Calculated properties

a-Nb$_{2}$O$_{5}$, chlorine interstitial, averaged over sites / HSE06 (remark: this method failed its lab check; a learned potential made the glass) / effective correlation energy U for charge state 0: -1.30 eV
(001) CdSb-type zinc monoantimonide surface, Zn-terminated, with Sb beneath, from the bulk band edges / r2SCAN / surface electron affinity (EA): 4.0 eV
Yb$_{2}$PdGe$_{6}$ (Cmce, #64) / r2SCAN / mean atoms-in-molecules (AIM) charge on Yb: 1.45 e / mean atoms-in-molecules (AIM) charge on Pd: -0.81 e / mean atoms-in-molecules (AIM) charge on Ge: -0.35 e
(001) U$_{2}$RuC$_{2}$ surface (I4/mmm, #139), film thickness 6.2 Å / PBEsol / work function: 3.2 eV
Cs$_{3}$CePu$_{2}$Se$_{6}$ (C2/m, #12) / r²SCAN+rVV10 / mean atoms-in-molecules (AIM) charge on Cs: 0.77 e / mean atoms-in-molecules (AIM) charge on Ce: 1.81 e / mean atoms-in-molecules (AIM) charge on Pu: 1.75 e / mean atoms-in-molecules (AIM) charge on Se: -1.27 e
Mg$_{2}$NiCoSb$_{2}$ (Ibam, #72) / HSE06 / magnetization M: 0.3 μB/atom
ordered HgS$_{0.5}$Se$_{0.25}$Te$_{0.25}$ (I-42m, #121) / r2SCAN / softest optical mode frequency at q = 0 (negative if unstable): 15.03 cm^-1
CsBiCrCl6 (C2) / r²SCAN+U+rVV10 / electron effective mass along a direction 21° from [101]: 4.1 m_0 / electron m* (∥ b): 6.9 m_0 / electron effective mass along a direction 16° from [10−1]: 13 m_0
(001) Ru$_{2}$CoAl$_{2}$ surface (I4/mmm, #139), film thickness 14.0 Å / PBEsol+DMFT / max. long-lived d moment (PM state): 1.515 μB / largest instantaneous d-shell moment m$_{inst}$: 1.886 μB / quasiparticle mass enhancement factor m*/m$_{b}$: 2.948
BiAlO$_{3}$ (Pnma, #62) / r²SCAN shifted to the HSE06 gap + SOC / energy at which direct absorption first reaches 1 per micrometre: 3.10 eV / calculated absorption onset energy minus bandgap: 0.18 eV / energy at which direct absorption first reaches 10 per micrometre: 3.49 eV / absorption coefficient at 589 nm from direct transitions: 0.00 per μm / ideal solar conversion efficiency of a 0.5 micron thick PV cell without phonon-assisted absorption: 3.1 %
Si$_{5}$C (Cm, #8) / GFN1-xTB (tight binding) / average DOS within approximately ±0.4 eV of the Fermi level: 0.061 states/eV per atom
CuNCO (Cmcm, #63), external pressure of 8 GPa / TASK / hole eff. mass (directional harmonic avg.): 1.012 m_0
Ag2CuAsTe4 (I-4) / HISS (remark: doubtful) / calculated direct gap E$_{g}$,dir: 0.566 eV
ordered Mg$_{0.5}$Cd$_{0.5}$S (P-4m2, #115) / r2SCAN / rms vibrational amplitude of magnesium in the c direction at 298 K: 0.121 angstrom / rms thermal displacement of Mg atoms normal to the c axis at 298 K: 0.118 angstrom / rms vibrational amplitude of cadmium in the c direction at 298 K: 0.129 angstrom / rms thermal displacement of Cd atoms normal to the c axis at 298 K: 0.127 angstrom / rms vibrational amplitude of sulfur in the c direction at 298 K: 0.115 angstrom / rms thermal displacement of S atoms normal to the c axis at 298 K: 0.113 angstrom
rhombohedral Ga$_{2}$O$_{3}$(0001) covered by V$_{2}$AlC(0001) / r²SCAN+rVV10 (remark: this method failed a lab check: work of separation) / work of separation: 3.02 J/m^2
Ti$_{5}$TaCo$_{6}$ (Immm, #71) / r2SCAN / unscreened plasma frequency: 3.71 eV / Fermi-surface rms average of v$_{F}$: 3.37 ×10⁵ m/s / ρ$_{0}$ × λ: 13.2 ×10⁻¹⁶ Ω m² / lowest plasma frequency ω$_{p}$: 3.53 eV / largest principal plasma frequency: 3.93 eV / figure of merit ρλ along the optimal transport axis: 12.0 ×10⁻¹⁶ Ω m²
C$_{15}$H$_{10}$Cl$_{2}$N$_{2}$O$_{2}$ (P-1, #2) / r²SCAN+rVV10 / minimum H–N interatomic distance: 1.03 angstrom / minimum C–H interatomic distance: 1.08 angstrom / minimum C–O interatomic distance: 1.23 angstrom / nearest-neighbour N–N distance: 1.29 angstrom / minimum C–N interatomic distance: 1.33 angstrom / nearest-neighbour C–C distance: 1.38 angstrom
Ta2Nb2CN (P3m1), -2% biaxial strain in the (0001) plane / HSE06 / calculated band gap: 0.0 eV
TlSbF$_{4}$ (P2$_{1}$/c, #14) / r²SCAN shifted to the HSE06 gap / n(589 nm) at 28° from c: 1.77 / refractive index n along [010] at λ = 589 nm: 1.82 / n (λ = 589 nm, E at 19° to a): 1.83
ordered In$_{0.5}$Al$_{0.25}$Ga$_{0.25}$P$_{0.5}$Sb$_{0.5}$ (Cm, #8), -0.8% biaxial strain parallel to (010) / mTASK / calculated direct gap E$_{g}$,dir: 1.408 eV
ZrTa$_{3}$V$_{8}$ (P3m1, #156) / r2SCAN / 400–700 nm absorption cross section per volume of a sphere in water in the small-particle limit: 9.5 μm²/μm³ / 700–1350 nm absorption cross section per volume of a sphere in water in the small-particle limit: 3.3 μm²/μm³
La$_{3}$Mn$_{2}$Sb$_{3}$O$_{14}$ (R-3m, #166) / r²SCAN+U / EFG V$_{zz}$ (La): 8.83 ×10²¹ V/m² / electric field gradient asymmetry η at the lanthanum nucleus: 0.94 / magnitude of the La quadrupole coupling constant: 44.0 MHz / maximum lanthanum nuclear quadrupole resonance (NQR) frequency: 8.54 MHz / EFG V$_{zz}$ (Sb): -15.3 ×10²¹ V/m² / electric field gradient asymmetry η at the antimony nucleus: 0.01
Ba$_{2}$Ca$_{2}$MgSi$_{2}$N$_{6}$ (C2/c, #15) / an estimate of Ce³⁺'s light (r²SCAN+U ΔSCF and a learned potential's force constants) / predicted Stokes shift ΔS of the Ce³⁺ activator: 0.43 eV / predicted full width at half maximum of each of the two Ce³⁺ emission sub-bands at 300 K: 274 meV
CoF$_{2}$ (cobaltous fluoride) (P-31m, #162) / r²SCAN+U / density: 4.69 g/cm3 / ΔE vs. competing phases: 31 meV atom⁻¹; vs observed: CoF2 (tetragonal, P42/mnm): density = 4.46 g/cm³